Simulation summary

crystal, space group, case, functional, result, lab value
Sc5Mg2Rh2In, P4/mbm, -, r²SCAN, energy above hull 73 meV/atom; cohesive energy 4.20 eV/atom; states at Fermi level 0.75 per eV per atom; unenhanced Sommerfeld coefficient 17.8 mJ/(mol K²); density 4.49 g/cm³, -
Mg2Cu6P5, I4/mmm, -, r²SCAN, energy above hull 106 meV/atom; cohesive energy 3.57 eV/atom; states at Fermi level 0.23 per eV per atom; unenhanced Sommerfeld coefficient 7.2 mJ/(mol K²); density 5.22 g/cm³, -
Sr3In2As4, C2/c, -, r2SCAN+rVV10, vibrational entropy (50 K) 55.8 J/(mol K); vibrational entropy (100 K) 150.3 J/(mol K); vibrational entropy (200 K) 283.5 J/(mol K); vibrational entropy (298 K) 369.0 J/(mol K); vibrational entropy (600 K) 522.9 J/(mol K); vibrational entropy (1000 K) 636.3 J/(mol K), -
Fe8Ge2Si9, P4/mmm, -, "r2SCAN+rVV10, harmonic, at constant volume", harmonic heat capacity at 298 K by r2SCAN 395 J/(mol K), -
PtAu3, -, "(11-20) slab, about 7 Å thick ({110} on the underlying cubic axes), with Ni for the outermost Au", PBEsol+DMFT, electronic heat capacity coefficient γ 45.16 mJ/(mol K²), -
MgGa2, Pbam, -, r²SCAN, energy above hull 7 meV/atom; cohesive energy 2.61 eV/atom; states at Fermi level 0.26 per eV per atom; unenhanced Sommerfeld coefficient 1.83 mJ/(mol K²); density 4.91 g/cm³, -
Pr7Ni3, P63mc, -, r²SCAN, energy above hull 6 meV/atom; states at Fermi level 1.00 per eV per atom; unenhanced Sommerfeld coefficient 23.7 mJ/(mol K²); density 6.96 g/cm³, -
Ti4GaC2, Cmcm, -, "r2SCAN, harmonic", ratio of the lowest phonon gap's upper edge to its lower (1 if there is no gap) by r2SCAN 1.31; zero-point energy by r2SCAN 62.5 meV per atom; vibrational entropy at 298 K by r2SCAN 133.0 J/(mol K), -
Ag6Au5, C2/m, -, r²SCAN, energy above hull 58 meV/atom; cohesive energy 3.14 eV/atom; states at Fermi level 0.26 per eV per atom; unenhanced Sommerfeld coefficient 6.7 mJ/(mol K²); density 13.64 g/cm³; formation energy with spin-orbit coupling -0.016 eV/atom, -
C15 ZrFe2, Fd-3m, -, r²SCAN, isochoric heat capacity (50 K) 12.3 J/(mol K); isochoric heat capacity (100 K) 40.8 J/(mol K); isochoric heat capacity (200 K) 63.3 J/(mol K); isochoric heat capacity (298 K) 69.3 J/(mol K); isochoric heat capacity (600 K) 73.5 J/(mol K); isochoric heat capacity (1000 K) 74.4 J/(mol K), -
Mg2CdSe3, Cc, -, r2SCAN+rVV10, vibrational entropy (50 K) 33.0 J/(mol K); vibrational entropy (100 K) 82.2 J/(mol K); vibrational entropy (200 K) 160.8 J/(mol K); vibrational entropy (298 K) 214.2 J/(mol K); vibrational entropy (600 K) 315.0 J/(mol K); vibrational entropy (1000 K) 390.6 J/(mol K), -
VMoCr2, P4/mmm, -, r²SCAN, energy above hull 124 meV/atom; cohesive energy 4.26 eV/atom; states at Fermi level 0.44 per eV per atom; unenhanced Sommerfeld coefficient 4.16 mJ/(mol K²); density 7.87 g/cm³, -
Ti5Re4Rh, P4/mmm, -, r²SCAN, energy above hull 28 meV/atom; cohesive energy 6.46 eV/atom; states at Fermi level 0.54 per eV per atom; unenhanced Sommerfeld coefficient 12.7 mJ/(mol K²); density 12.1 g/cm³; formation energy with spin-orbit coupling -0.544 eV/atom, -
Li2MgSi, P-43m, -, "r2SCAN, quasi-harmonic to first order, at constant pressure, with the electrons' part, if any", heat capacity at constant pressure at 300 K by r2SCAN 90.4 J/(mol K), -
SmZn12, I4/mmm, -, r²SCAN, vibrational entropy (50 K) 61 J/(mol K); vibrational entropy (100 K) 188 J/(mol K); vibrational entropy (200 K) 377 J/(mol K); vibrational entropy (298 K) 499 J/(mol K); vibrational entropy (600 K) 722 J/(mol K); vibrational entropy (1000 K) 887 J/(mol K), -
Ca4Zn3Ga5, Pm, -, r²SCAN, energy above hull 2 meV/atom; cohesive energy 2.76 eV/atom; states at Fermi level 0.34 per eV per atom; unenhanced Sommerfeld coefficient 9.5 mJ/(mol K²); density 4.71 g/cm³, -
AlAm3S6, Cmc21, -, r²SCAN, energy above hull 0.0 meV/atom; cohesive energy 4.64 eV/atom; states at Fermi level 0.40 per eV per atom; unenhanced Sommerfeld coefficient 9.3 mJ/(mol K²); density 6.52 g/cm³; formation energy with spin-orbit coupling -1.859 eV/atom, -
V5Se4, I4/m, -, PBEsol+DMFT, electronic heat capacity coefficient γ 24.732 mJ/(mol K²), -
Mn7W(PO4)12, P1, -, r2SCAN+U, energy above hull 51 meV/atom; states at Fermi level 0.23 per eV per atom; unenhanced Sommerfeld coefficient 36.7 mJ/(mol K²); density 3.61 g/cm³; states at Fermi level with spin-orbit coupling 0.23 per eV per atom, -
WNb2O6, C2, on the lattice of WTi2O6, PBEsol+DMFT, electronic heat capacity coefficient γ 20.295 mJ/(mol K²), -
Sn2BiF, P21/m, -, "PET-MAD, harmonic, on a structure that the potential relaxed and DFT didn't", ratio of the lowest phonon gap's upper edge to its lower (1 if there is no gap) by a learned potential 1; zero-point energy by a learned potential 23.0 meV per atom; vibrational entropy at 298 K by a learned potential 171.6 J/(mol K), -
Y3TiB8, P6/mmm, -, PBEsol+DMFT, electronic heat capacity coefficient γ 11.59 mJ/(mol K²), -
AuIn3Ga3Ge2, P-62m, -, r²SCAN, energy above hull 141 meV/atom; cohesive energy 2.95 eV/atom; states at Fermi level 0.34 per eV per atom; unenhanced Sommerfeld coefficient 7.20 mJ/(mol K²); density 7.94 g/cm³; formation energy with spin-orbit coupling 0.032 eV/atom, -
Ni3Co4Al, P4/mmm, on the lattice of Ti3Co4Al, PBEsol+DMFT, electronic heat capacity coefficient γ 286.08 mJ/(mol K²), -
B2 TiCo, Pm-3m, +2% biaxial strain in the (110) plane, PBEsol+DMFT, electronic heat capacity coefficient γ 11.162 mJ/(mol K²), -
LiCa2Pt4Ge3, P-4m2, -, r²SCAN, energy above hull 0.0 meV/atom; cohesive energy 4.88 eV/atom; states at Fermi level 0.51 per eV per atom; unenhanced Sommerfeld coefficient 12.1 mJ/(mol K²); density 9.86 g/cm³; formation energy with spin-orbit coupling -0.850 eV/atom, -
huntite-type erbium aluminium borate (ErAl3(BO3)4), -, -, r²SCAN, vibrational entropy (50 K) 10 J/(mol K); vibrational entropy (100 K) 42 J/(mol K); vibrational entropy (200 K) 136 J/(mol K); vibrational entropy (298 K) 236 J/(mol K); vibrational entropy (600 K) 484 J/(mol K); vibrational entropy (1000 K) 708 J/(mol K), -
Hf3TiCN3, P4/mmm, -, PBEsol+DMFT, electronic heat capacity coefficient γ 6.256 mJ/(mol K²), -
Cu2Ru3O8, C2/m, -, r²SCAN, energy above hull 109 meV/atom; cohesive energy 4.75 eV/atom; states at Fermi level 0.10 per eV per atom; unenhanced Sommerfeld coefficient 3.1 mJ/(mol K²); density 6.59 g/cm³, -
3R-niobium(IV) sulfide (NbS2), R3m, -, PBEsol+DMFT, electronic heat capacity coefficient γ 7.410 mJ/(mol K²), "NbS2 (P63/mmc): Sommerfeld coefficient = 18.39 mJ/(mol K²) (below 10 K, from the heat capacity, on a polycrystal)"
La6SbTe3S2, C2/m, -, r2SCAN+rVV10, energy above hull 33 meV/atom; cohesive energy 5.47 eV/atom; states at Fermi level 0.48 per eV per atom; unenhanced Sommerfeld coefficient 13.4 mJ/(mol K²); density 6.26 g/cm³; formation energy with spin-orbit coupling -1.979 eV/atom, -
Cu7Zn, Fm-3m, -, r²SCAN, energy above hull 1 meV/atom; cohesive energy 3.63 eV/atom; states at Fermi level 0.30 per eV per atom; unenhanced Sommerfeld coefficient 5.60 mJ/(mol K²); density 9.07 g/cm³, -